LiCo(CO3)2 (space group P-31c) by r2SCAN meta-GGA → volume per atom 8.7 A^3/atom
CuVCl₃ (space group P-6c2) by r2SCAN+rVV10 → volume per atom 20.3 A^3/atom
K₂Ni₃Se₄ (space group Fmmm) by r2SCAN meta-GGA → volume per atom 23.4 A^3/atom
B2 CuZn, under biaxial strain of -1% in the (111) plane by GGA-PBEsol → volume per atom 12.1 A^3/atom; vs experiment: unstrained CuZn (Pm-3m): volume = 12.77 Å³/atom (diffraction)
ordered Ta₀.₅Nb₀.₅Ir₃ (space group Fm-3m) by DFT-LDA → volume per atom 14.4 A^3/atom
CaAl4O7 (space group C2/c) by r2SCAN+rVV10 → volume per atom 12.3 A^3/atom; vs experiment: volume = 12.43 Å³/atom (diffraction)
Ti (space group Fm-3m) by GGA-PBEsol → volume per atom 16.7 A^3/atom; vs experiment: Ti (P63/mmc): volume = 17.66 Å³/atom (diffraction)
Ta₅C₃Sb (space group P-3m1) by r2SCAN+rVV10 → volume per atom 14.6 A^3/atom
B2 MgAg (space group Pm-3m) by PET-OMAD-S (machine-learned potential) → volume per atom 17.7 A^3/atom; vs experiment: volume = 18.16 Å³/atom (diffraction)
Th₅Si₃N (space group P6₃/mcm) by r2SCAN meta-GGA → volume per atom 23.8 A^3/atom
Al₃NSb₂ (space group I-4m2) by PW91 → volume per atom 22.0 A^3/atom
BeCuS₂ (space group P-4m2) by GGA-PBEsol → volume per atom 15.4 A^3/atom
tetragonal GeP (space group I4mm) by r2SCAN meta-GGA → volume per atom 17.9 A^3/atom; vs experiment: GeP (C2/m): volume = 20.75 Å³/atom (90 K, diffraction)
LiSnBr3 (space group Cm) by r2SCAN+rVV10 → volume per atom 29.6 A^3/atom
alpha-GaN, uniaxial strain ε = -3% along [0001] by GGA-PBEsol → volume per atom 11.2 A^3/atom; vs experiment: unstrained GaN (P63mc): volume = 11.52 Å³/atom (diffraction)
Li₅OBr₃ (space group Immm) by PBE0 → volume per atom 16.5 A^3/atom
TiCuAl2 (space group R3m) by EAM (force field) → volume per atom 15.9 A^3/atom
RbSrBr₃ (space group Pnma) by r2SCAN meta-GGA → volume per atom 38.8 A^3/atom
zinc blende CdTe (space group F-43m) by Stillinger-Weber (force field) → volume per atom 34.0 A^3/atom; vs experiment: volume = 34.01 Å³/atom (diffraction)
Zr2VCN2 (space group P-3m1) by SevenNet-0 (machine-learned potential) → volume per atom 11.4 A^3/atom
SnCl₃ (space group R3) by r2SCAN+rVV10 → volume per atom 28.5 A^3/atom
MoO(OH)₃ (space group P1) by r2SCAN+D4 → volume per atom 9.6 A^3/atom
CeP2O7 (space group Pa-3) by r2SCAN meta-GGA → volume per atom 17.3 A^3/atom
LiY₂S₂F₃ (space group P4mm) by r2SCAN meta-GGA → volume per atom 15.8 A^3/atom
Li2ScIn (space group Fm-3m) by r2SCAN+rVV10 → volume per atom 17.8 A^3/atom
trigonal Tl₂MoO₄ by r2SCAN+rVV10 → volume per atom 19.0 A^3/atom; vs experiment: volume = 19.68 Å³/atom (350 K, diffraction)
Sr₃VO₅ (space group P4/mmm) by r2SCAN+U → volume per atom 14.2 A^3/atom
normal spinel MgAl₂O₄, P = 3 GPa by rigid-ion Morse (force field) → volume per atom 9.3 A^3/atom; vs experiment: MgAl2O4 (Fd-3m) at ambient pressure: volume = 9.42 Å³/atom (diffraction)
Y2PaCH4 (space group R3m) by r2SCAN meta-GGA → volume per atom 12.9 A^3/atom
BeMn₂O₄ (space group Pnma) by HSE06 hybrid DFT → volume per atom 9.4 A^3/atom
Ta₂WCN₂ (space group P3m1) by SevenNet-0 (machine-learned potential) → volume per atom 11.0 A^3/atom
IrPbSn (space group F-43m) by r2SCAN meta-GGA → volume per atom 22.9 A^3/atom